Formula & Symmetry & Case & Theory & Atomic volume [Å^3/atom] & lab value \\
\hline
Ca$_{4}$F$_{4}$SeTe & #65 & +1% biaxial strain in the (001) plane & HSE06 & 18.9 & - \\
InPY$_{3}$ & #62 & - & r2SCAN+rVV10 & 26.8 & - \\
Pt6SnPb5 & R32 & - & MACE-MPA-0 (machine-learned potential) & 22.7 & - \\
AuBa & #63 & - & r2SCAN & 33.7 & AuBa (Pnma): volume = 32.83 Å³/atom (diffraction) \\